Calculated properties

When InAl2N3 (P3m1) (-1.5% biaxial strain in the (0001) plane) is calculated with DFT-PBEsol, the bulk modulus is 190 GPa.
Experiment gives BN (P63mc) a bulk modulus of 400 GPa (wurtzite, 300 K). We ran rev-vdW-DF2 on w-BN and found that its bulk modulus is 375 GPa.
Experimentally, CaMg2Bi2 (P-3m1) at ambient pressure has a bulk modulus of 37 GPa (synchrotron XRD in a diamond anvil cell). When CaMg2Bi2 (P-3m1) (at 2 GPa) is calculated with PET-OMAD-S (machine-learned potential), the bulk modulus is 46 GPa.
We ran PET-OMAD-S (machine-learned potential) on ordered Na₀.₅Li₁.₅Te (No. 224) and found that its bulk modulus is 27 GPa.
Experimentally, TiH2 (I4/mmm) has a bulk modulus of 146 GPa (powder, synchrotron X-ray diffraction in a diamond anvil cell to 34 GPa). When tetragonal TiH₂ is calculated with DFT (LDA), the bulk modulus is 160 GPa.
We ran DFT (r2SCAN) on L10 PtZn (No. 123) and found that its bulk modulus is 198 GPa.
We ran r2SCAN+rVV10 on U₂O₅ (No. 65) and found that its bulk modulus is 154 GPa.
We ran PET-OMat-S (machine-learned potential) on TiMoN (No. 109) and found that its bulk modulus is 203 GPa.
Experimentally, Mg (P63/mmc) has a bulk modulus of 35.4 GPa (hcp, polycrystal). We ran DFT (r2SCAN) on hcp Mg and found that its bulk modulus is 40 GPa.
When WSiC₂ (No. 186) is calculated with DFT-PBEsol, the bulk modulus is 235 GPa.
When BaAuSb (No. 194) is calculated with r2SCAN+rVV10, the bulk modulus is 53 GPa.
In the lab, AlN (Fm-3m) shows a bulk modulus of 221 GPa (rocksalt). When rock-salt AlN is calculated with PET-OMAD-S (machine-learned potential), the bulk modulus is 252 GPa.
When SrAs (No. 189) is calculated with PET-OMAD-S (machine-learned potential), the bulk modulus is 41 GPa.
When CsCl-type MgPd (Pm-3m) is calculated with DFT-PBEsol, the bulk modulus is 105 GPa.
In experiments on Si (Fd-3m), the bulk modulus is 98.8 GPa (300 K). When bct Si (No. 139) is calculated with MACE-MPA-0 (machine-learned potential), the bulk modulus is 79 GPa.
When YReSi (No. 62) is calculated with DFT (r2SCAN), the bulk modulus is 130 GPa.
In experiments on HfN (Fm-3m), the bulk modulus is 260 GPa. When rock-salt HfN (Fm-3m) is calculated with DFT (r2SCAN), the bulk modulus is 284 GPa.
We ran DFT (r2SCAN) on AuCu3-type YIn3 (Pm-3m) (on the lattice of YSn3) and found that its bulk modulus is 47 GPa.
We ran DFT (r2SCAN) on NaAu₂Sn (No. 63) and found that its bulk modulus is 62 GPa.
When V₂Ni₃Si (No. 166) is calculated with DFT (r2SCAN), the bulk modulus is 199 GPa.
In the lab, NaBr (Fm-3m) shows a bulk modulus of 19.6 GPa (single crystal, 298 K, from single-crystal elastic constants). We ran DFT-PBE on rock-salt NaBr (Fm-3m) and found that its bulk modulus is 20 GPa.
When CsScCl₃ (No. 221) is calculated with PET-MAD-S 1.6 (machine-learned potential), the bulk modulus is 38 GPa.
We ran PET-OMAD-S (machine-learned potential) on TiSiC2 (P-4m2) and found that its bulk modulus is 185 GPa.
We ran PET-OMat-S (machine-learned potential) on B4PN3 (P-43m) and found that its bulk modulus is 281 GPa.
We ran PET-OMAD-S (machine-learned potential) on In₃P₂As (No. 156) and found that its bulk modulus is 61 GPa.
When InGaAlP₃ (No. 44) is calculated with GFN1-xTB (tight binding), the bulk modulus is 72 GPa.
We ran DFT-PBEsol on TaSiC2 (P-4m2) and found that its bulk modulus is 217 GPa.
When ZnTe (F-43m) is measured, the bulk modulus is 51 GPa (cubic ZnS type, mean cation polyhedral modulus, equals crystal's by symmetry). When zinc-blende ZnTe is calculated with PET-OMAD-S (machine-learned potential), the bulk modulus is 49 GPa.
When KBr (Fm-3m) is measured, the bulk modulus is 14.8 GPa (rocksalt, 293 K). We ran DFT-PBEsol on rock-salt KBr (Fm-3m) and found that its bulk modulus is 16 GPa.
Experiment gives Rb0.75K0.25Cl (alloy, rock salt, Fm-3m) a bulk modulus of 16.49 GPa (single crystal, 300 K, adiabatic, resonance). We ran PET-OMAD-S (machine-learned potential) on ordered Rb₀.₇₅K₀.₂₅Cl (No. 221) and found that its bulk modulus is 17 GPa.
When AlBNP (No. 160) (+1.5% shear, axes [11̄00] and [0001]) is calculated with PBE+D3(BJ), the bulk modulus is 172 GPa.
When K₄CuP₂ (No. 166) is calculated with PET-OMat-S (machine-learned potential), the bulk modulus is 17 GPa.